Calculated properties

Cs3La2YSe6 [C2/m]
functional: r²SCAN+SOC
valence-band spin splitting: 0.00 meV
spin-splitting coefficient αVB: 0.00 eV Å
spin-splitting energy ΔE (CB): 0.00 meV
conduction band spin splitting parameter αc: 0.00 eV Å

SrNi2In [R-3m]
functional: DFT-r2SCAN
unscreened free-electron (Drude) plasma energy: 4.88 eV
minimum unscreened ħω_p over polarizations: 2.42 eV
lowest plasmon energy ħω_pl: 11.08 eV
LSPR quality factor −ε′/ε″ (λ = 633 nm): 0.14
solar absorptance at zero transmittance: 43 %
luminous transmittance of a 10 nm thick film: 36 %

BeCdSi2P4 [Ama2]
functional: DFT-HSE06
calculated electronic band gap: 0.00 eV

ordered FeTiTe0.5Se0.5 [P-4m2]
functional: r²SCAN+rVV10
mean atomic volume: 15.4 A^3/atom

ZrTi2Ag [P4/mmm]
functional: DFT-r2SCAN
remark: metallic, and in good metals electrons carry most of the heat
electronic contribution to the thermal conductivity at 300 K (Wiedemann–Franz law): 16 W/m·K
Pugh's ratio B/G: 2.04
longitudinal sound velocity vL: 4.79 km/s
transverse elastic wave velocity vt: 2.61 km/s
average sound speed v_avg: 2.91 km/s
θD: 326 K
minimum lattice thermal conductivity: 0.79 W/m·K

pilsenite (Bi4Te3) [R-3m], at 1.5 GPa
functional: r²SCAN+D3(BJ)
mean atomic volume: 33.5 A^3/atom
experimental value: Bi4Te3 (R-3m) at ambient pressure: volume = 34.22 Å³/atom (diffraction)

Fr3PuF7 [Cm]
functional: r²SCAN+U
convex hull distance ΔE_hull: 0.0 meV/atom
calculated density: 6.37 g/cc

Ni2In3 [P-3m1], Ni-site vanadium, on 1 of 12 sublattice sites
functional: DFT-PBEsol
energy of substitution: 1.65 eV

CdIn2GeAs4 [I-42m]
functional: DFT-HSE06
calculated min. direct gap: 0.47 eV

K3Ca(CO3)(PO4) [P21/m]
functional: DFT-r2SCAN
electron effective mass along the b axis: 0.53 m_0
electron effective mass me* at 2° from a: 0.63 m_0
electron effective mass at 2° from the normal to the ab plane: 0.79 m_0

La2Cu4Ga3Sn [P-4m2]
functional: DFT-r2SCAN
product of resistivity and electron mean free path along the least favourable axis: 22.1 ×10⁻¹⁶ Ω m²

Rb2NpPu2S6 [C2/m]
functional: r²SCAN+rVV10
average Bader charge of Rb: 0.82 e
average Bader charge of Np: 2.02 e
average Bader charge of Pu: 1.84 e
average Bader charge of S: -1.22 e

ordered Zr0.5Ti0.5Si2 [Amm2]
functional: DFT-r2SCAN
L*: 77
redness (a*): -1
b* value: 1
C*: 1

Ca3CuGa3Sn2 [P-62m]
functional: DFT-r2SCAN
elastic modulus c11: 89.7 GPa
elastic modulus c12: 40.6 GPa
elastic modulus c13: 27.9 GPa
elastic modulus c33: 111 GPa
elastic modulus c44: 45.5 GPa

TiMn2 [P63/mmc], (0001) surface, ending in Mn over Ti
functional: DFT-r2SCAN
work function: 3.50 eV

ordered IrSn0.5Ge0.5 [Pmmn]
functional: DFT-r2SCAN
Ir 5d orbital occupancy per atom: 8.2
barycentre of the filled part of the Ir 5d band referenced to the Fermi energy: -2.98 eV
Sn 5s orbital occupancy per atom: 1.4
barycentre of the filled part of the Sn 5s band referenced to the Fermi energy: -7.99 eV
Sn 5p orbital occupancy per atom: 2.5
barycentre of the filled part of the Sn 5p band referenced to the Fermi energy: -3.90 eV

Zr2TiPd [P4/mmm]
functional: DFT-r2SCAN
mean atomic volume: 19.4 A^3/atom

Ba3Sc2O5Se [P4/mmm]
functional: DFT-r2SCAN
static relative permittivity: 23.2

In2SiSe [I-42d]
functional: r²SCANh
optical dielectric constant: 10.28
wavenumber of the lowest optical phonon at the Γ point: 51 1/cm
top of the phonon spectrum at Γ with the LO–TO correction applied: 369 1/cm

ordered Rb0.5K0.5Se3 [C2/m]
functional: DFT-PBEsol
minimum optical phonon frequency ω_min at the Γ point (imaginary modes negative): -38.27 1/cm

Sc7CoCl12 [R-3], neutral interstitial Cl (Cl(i)), simulation box of 40 atoms
functional: DFT-r2SCAN
total spin magnetic moment of the cell: 1 μB
maximum local spin moment: 0.188 μB

LiVRhTl [F-43m], at the lattice parameters of LiTaRhTl
functional: DFT (LDA)
calculated electronic band gap: 0.29 eV

Fe6Ti4O15 [P-1]
functional: r²SCAN+U
calculated density: 4.84 g/cc
decomposition energy (negative if stable): 4 meV/atom

Gd2Ge2O7 (gadolinium digermanate) [P41212], at T = 300 K
functional: DFT-r2SCAN
phonon thermal conductivity (κph): 3.4 W/m·K
isotope-pure lattice thermal conductivity (LTC): 3.4 W/m·K
lattice thermal conductivity at a grain size of 100 nm: 2.4 W/m·K
lattice heat diffusivity: 1.4 mm²/s
isochoric heat capacity Cv: 2.32 MJ/(m³ K)
heat-capacity-weighted mean anharmonic linewidth relative to frequency (%): 2.1